DFT results

We ran SevenNet-l3i5 (machine-learned potential) on magnesium cadmium zinc selenide (MgCd2ZnSe4) [P3m1] and found that its cell volume per atom is 27.7 Å^3/atom. We ran rev-vdW-DF2 on TaNbVN3 [P3m1] (+1% biaxial strain in the (0001) plane) and found that its cell volume per atom is 10.3 Å^3/atom. We ran r2SCAN meta-GGA on intermetallic RuCu [Pmma] and found that its cell volume per atom is 12.7 Å^3/atom. When intermetallic Ba3Rh2Bi4 [C2/m] is calculated with r2SCAN+rVV10, the cell volume per atom is 31.3 Å^3/atom. We ran r2SCAN meta-GGA on Ba5Sr3 [Cmmm] and found that its cell volume per atom is 61.2 Å^3/atom. When Mg4Mn4Si3Ge [I4mm] (+1% uniaxial strain along [110]) is calculated with DFT (PBEsol) (remark: not the ground state), the cell volume per atom is 15.3 Å^3/atom. When lead zirconium selenide (PbZrSe3) [Pm-3m] is calculated with r2SCAN meta-GGA, the cell volume per atom is 28.4 Å^3/atom. When strontium bismuth tin oxide (SrBi2SnO6) [R3] (-0.8% biaxial strain in the (10-10) plane) is calculated with r2SCAN meta-GGA, the cell volume per atom is 16.3 Å^3/atom. When Pb5BeS3Se3 [P3m1] is calculated with r2SCAN meta-GGA, the cell volume per atom is 31.9 Å^3/atom. We ran DFT (PBEsol) on La2AsTe [P4/mmm] and found that its cell volume per atom is 30.6 Å^3/atom. When U3O8 [P-62m] (no spin) is calculated with r2SCAN+U, the cell volume per atom is 15.1 Å^3/atom. In the lab, U3O8 (C222) shows a volume of 15.08 Å³/atom (diffraction). We ran DFT (PBEsol) on PrPtPdIn [P63mc] and found that its cell volume per atom is 20.4 Å^3/atom. We ran r2SCAN+rVV10 on bismuth oxyselenide [I4/mmm] and found that its cell volume per atom is 18.3 Å^3/atom. In the lab, it shows a volume of 18.49 Å³/atom (diffraction). We ran vdW-DF-cx on WOI4 [I4/m] and found that its cell volume per atom is 29.1 Å^3/atom. We ran PET-OMAD-S (machine-learned potential) on SnGeS4 [I-4] (+3% biaxial strain in the (100) plane) and found that its cell volume per atom is 26.6 Å^3/atom. We ran r2SCAN meta-GGA on intermetallic YSc2Ir [Pnma] and found that its cell volume per atom is 23.2 Å^3/atom. When ZnInPS [R3m] is calculated with DFT (PBEsol), the cell volume per atom is 22.5 Å^3/atom. We ran SevenNet-l3i5 (machine-learned potential) on Lu2OSeF2 [R-3m] (+2% biaxial strain in the (11-20) plane) and found that its cell volume per atom is 15.1 Å^3/atom. We ran r2SCAN meta-GGA on C [Fd-3m] and found that its cell volume per atom is 5.6 Å^3/atom. Experiment gives it a volume of 5.67 Å³/atom (293 K, diffraction). When AgPS3 [C2/m] is calculated with r2SCAN+rVV10, the cell volume per atom is 21.0 Å^3/atom. When it is measured, the volume is 21.13 Å³/atom (diffraction). When CaCdPH [P63mc] (+1% biaxial strain in the (0001) plane) is calculated with r2SCAN-L, the cell volume per atom is 19.2 Å^3/atom. We ran r2SCAN+U on silver lead neptunium iodide (Ag2PbNpI8) [P-1] and found that its cell volume per atom is 42.0 Å^3/atom. We ran SOGGA on intermetallic Ta4Pd3Pt [Fmm2] and found that its cell volume per atom is 15.7 Å^3/atom. When copper cadmium tin telluride (Cu2CdSnTe4) [I-42m] is calculated with r2SCAN meta-GGA, the cell volume per atom is 30.3 Å^3/atom.